First-principles data

PmMo<sub>3</sub>(BO<sub>3</sub>)<sub>4</sub> in R32 by DFT-HSE06 (remark: 4f levels left out) -> theoretical least direct gap 3.99 eV
Cs(NH<sub>3</sub>)NH<sub>2</sub> in Pnma by DFT-HSE06 -> theoretical least direct gap 3.62 eV, theoretical band gap with spin-orbit coupling 3.62 eV
2H-SnS<sub>2</sub> in P-3m1 by DFT-HSE06 -> theoretical least direct gap 2.58 eV; vs experiment: smallest direct gap = 2.88 eV (optical measurement)
FeTa2O6 in P42/mnm by DFT-HSE06 -> theoretical least direct gap 2.63 eV, theoretical band gap with spin-orbit coupling 2.56 eV
KAgBiCl<sub>5</sub> in C2/c by DFT-HSE06 -> theoretical least direct gap 3.92 eV, theoretical band gap with spin-orbit coupling 2.96 eV, theoretical least direct gap with spin-orbit coupling 2.99 eV
Zn<sub>3</sub>Te<sub>2</sub>Se in Cc by DFT-HSE06 -> theoretical least direct gap 2.23 eV
Tl<sub>6</sub>MnBr<sub>8</sub> in Fm-3m by r2SCAN+U+rVV10 -> theoretical least direct gap 2.55 eV, theoretical band gap with spin-orbit coupling 2.29 eV
Rb<sub>2</sub>KCaF<sub>5</sub> in P4/mmm by DFT-HSE06 -> theoretical least direct gap 7.40 eV, theoretical band gap with spin-orbit coupling 7.40 eV
CsHgSbTe<sub>3</sub> in Cmc2<sub>1</sub> by DFT-HSE06 -> theoretical least direct gap 1.04 eV, theoretical band gap with spin-orbit coupling 0.66 eV, theoretical least direct gap with spin-orbit coupling 0.95 eV
C<sub>10</sub>H<sub>7</sub>ClN<sub>4</sub> in P-1 by r2SCAN+rVV10 -> theoretical least direct gap 3.27 eV
Cs<sub>5</sub>SbS<sub>4</sub>F<sub>2</sub> in Amm2 by DFT-HSE06 -> theoretical least direct gap 3.37 eV, theoretical band gap with spin-orbit coupling 3.37 eV, theoretical least direct gap with spin-orbit coupling 3.37 eV
K<sub>2</sub>CeScTe<sub>4</sub> in P2/m by DFT-HSE06 -> theoretical least direct gap 1.84 eV
Nd2NiMnO6 in P21/c by DFT-HSE06 (remark: 4f levels left out) -> theoretical least direct gap 3.36 eV
LaRhZn<sub>4</sub> in F-43m by DFT-HSE06 -> theoretical least direct gap 0.97 eV, theoretical band gap with spin-orbit coupling 0.49 eV
Cd<sub>2</sub>SnO<sub>4</sub> in Pbam, single point on the r2SCAN geometry by PBE0 -> theoretical least direct gap 2.78 eV
Gd2Ti4O11 in C2/c by DFT-HSE06 -> theoretical least direct gap 4.88 eV
BaZn(CO<sub>3</sub>)<sub>2</sub> in R-3 by DFT-HSE06 -> theoretical least direct gap 5.86 eV, theoretical band gap with spin-orbit coupling 5.86 eV
BaSb2O(BO3)2 in Cmcm by DFT-HSE06 -> theoretical least direct gap 4.71 eV
Ba<sub>3</sub>Er<sub>2</sub>Cu<sub>2</sub>PtO<sub>10</sub> in C2/m by DFT-HSE06 (remark: 4f levels left out) -> theoretical least direct gap 3.51 eV, theoretical band gap with spin-orbit coupling 3.44 eV
Tl<sub>2</sub>AcNpSe<sub>4</sub> in P2/m by DFT-HSE06 -> theoretical least direct gap 2.19 eV
KSi in P-43n by DFT-r2SCAN -> theoretical least direct gap 1.60 eV
CsK3Na2As2 in P3m1 by DFT-HSE06 -> theoretical least direct gap 0.80 eV, theoretical band gap with spin-orbit coupling 0.73 eV
Ni<sub>2</sub>GeF<sub>8</sub> in C2/m by DFT-HSE06 -> theoretical least direct gap 6.11 eV
KNa2NiO2 in P21/c by DFT-HSE06 -> theoretical least direct gap 3.30 eV